DFT results

When TlPtAs (P2$_{1}$3) is calculated with r²SCAN, the magnetic moment per atom is 0.00 μ_B/atom. We ran PBE on bcc elemental tantalum (+3% biaxial (001) strain at constant perpendicular cell length) and found that its resistivity–mean free path product in the basal plane is 4.699 10⁻¹⁶ Ω m², its product of resistivity and electron mean free path along the c direction is 4.342 10⁻¹⁶ Ω m², its energy relative to the unstrained structure is 40.13 meV atom⁻¹ and its average in-plane stress (tensile positive) is 11.15 GPa. We ran r²SCAN on Sn$_{5}$GaMn$_{6}$Sc (P6mm) and found that its volumetric mass density is 7.10 g/cm³, its formation energy ΔE$_{cp}$ relative to the most competing phases is 49 meV atom⁻¹, its cohesive energy is 3.41 eV/atom and its electronic DOS g(E$_{F}$) is 0.62 per eV per atom. We ran r2SCAN+D3 on NF$_{6}$H (I-4m2) and found that its formation energy per atom is -0.68 eV/atom. When strontium metavanadate (SrV$_{2}$O$_{6}$) (C2/m) is calculated with r²SCAN, the volumetric mass density is 3.66 g/cm³, the formation energy ΔE$_{cp}$ relative to the most competing phases is 10 meV atom⁻¹ and the cohesive energy is 5.94 eV/atom. We ran r2SCAN+rVV10 on Cr$_{2}$Se$_{2}$BrCl (Pmm2) and found that its volumetric mass density is 4.64 g/cm³, its formation energy ΔE$_{cp}$ relative to the most competing phases is 17 meV atom⁻¹ and its cohesive energy is 3.67 eV/atom. When Pd$_{3}$Li$_{2}$K (P6/mmm) is calculated with r²SCAN, the volume per atom is 17.9 Å³ per atom. We ran GW (G0W0@PBE) on Ga$_{4}$InP$_{5}$ (I-4) and found that its calculated bandgap is 2.06 eV. We ran HSE06 on boron nitride (BN) (R3m) and found that its ion-clamped dielectric constant is 3.16, its lowest zone-centre optical mode frequency is 804 cm⁻¹ and its top of the phonon spectrum at Γ with the LO–TO correction applied is 1637 cm⁻¹. In experiments on BN (F-43m), the electronic permittivity is 4.5. When NaMnO4 (P3121) is calculated with PBE, the shear elastic modulus is 1.1 GPa and the E is 2 GPa. When Al$_{3}$SbSe$_{4}$ (Pnma) is calculated with r2SCAN+rVV10 (remark: the crystal is unstable), the reaction energy ΔE$_{rxn}$ for decomposition releasing Se(s) is 1.13 eV per Se atom. We ran PBE+rVV10L on GeSi$_{2}$C$_{2}$Sn (P3m1) (+2.25% biaxial (0001) strain at constant perpendicular cell length) and found that its DOS within ~0.4 eV of E$_{F}$ is 0.101 states/eV per atom. We ran PBEsol on C54 titanium disilicide and found that its volume per atom is 13.8 Å³ per atom. Experimentally, TiSi2 (Fddd) has a volume of 14.14 Å³/atom (diffraction). When SnTa$_{2}$S$_{6}$ (C2/m) is calculated with rev-vdW-DF2, the formation energy per atom is -0.98 eV/atom. We ran r2SCAN, for the best-conducting or the mean polarisation on Al$_{4}$AuPd (I4$_{1}$/amd) and found that its ħω_p of the lowest plasmon (most conductive polarisation or polarisation average) is 2.56 eV. When CaMg2CdS4 (Pmn21) is calculated with HSE06, the calculated bandgap is 3.86 eV. When NaPCO (R3m) is calculated with WC (remark: doubtful: it includes the strain energy of another functional's geometry), the formation energy per atom is -0.46 eV/atom. When Mn5As2Te2 (P-3m1) is calculated with r2SCAN+rVV10, the highest magnetic moment on any atom is 4.34 μB, the saturation magnetic polarisation J$_{s}$ is 0.00 T and the ferromagnetic stabilization energy relative to the lowest competing magnetic order is -281 meV per magnetic atom. We ran r2SCAN+rVV10 on Re$_{3}$TlSe$_{5}$ (P-1) and found that its volumetric mass density is 9.23 g/cm³, its formation energy ΔE$_{cp}$ relative to the most competing phases is 38 meV atom⁻¹ and its cohesive energy is 4.84 eV/atom. When Pd$_{4}$FeLa (Cmmm) is calculated with PBE, the calculated bandgap is 0.00 eV. When FeBa$_{3}$S$_{5}$ (P-6) is calculated with r2SCAN+rVV10, the magnetic moment per atom is 0.00 μ_B/atom. We ran PBEsol on NbTaO$_{5}$ (Pm) (-2.25% uniaxial deformation along [100]) (remark: doubtful) and found that its m$_{h}$* (harmonic average over directions) is 2.119 m_0. When OsFeBiKO$_{6}$ (R3) is calculated with r²SCAN, the r²SCAN-calculated μ_0M_s is 0.00 T. We ran r2SCAN with independent particles and r2SCAN's gap on rhombohedral sodium hexafluoroarsenate(V) (R-3) (gap: own, wavelength: 589, thickness: 500) and found that its independent-particle electronic dielectric constant is 1.96.